Computed values

AlO(OH) (Pmn21) by HSE06 hybrid DFT -> computed lowest direct bandgap 7.80 eV, mass per unit volume 3.55 g/cm^3 [expt.: density = 3.533 g/cm³ (δ)]
PtKRbC<sub>2</sub> (No. 164) by HSE06 hybrid DFT -> computed lowest direct bandgap 1.78 eV
Ti<sub>2</sub>Pb<sub>3</sub>O<sub>7</sub> (No. 44) by HSE06 hybrid DFT -> computed lowest direct bandgap 3.66 eV
ScLiS<sub>2</sub> (No. 141) by r2SCAN meta-GGA -> computed lowest direct bandgap 1.66 eV
Na3CeF7 (Cm) by HSE06 hybrid DFT -> computed lowest direct bandgap 5.13 eV
tetragonal BiOCl (P4/nmm) by optB86b-vdW -> computed lowest direct bandgap 2.95 eV [expt.: smallest direct gap = 3.5 eV (298 K, optical absorption)]
demicheleite-(Br) (BiSBr) (Pnma) by HSE06 hybrid DFT -> computed lowest direct bandgap 2.78 eV [expt.: BiSBr (Pnma): smallest direct gap = 1.97 eV (nanostructure, diffuse reflectance)]
Te<sub>2</sub>IBr (No. 12) by HSE06+D3 -> computed lowest direct bandgap 1.64 eV, mass per unit volume 5.53 g/cm^3, decomposition energy (negative if stable) 13 meV per atom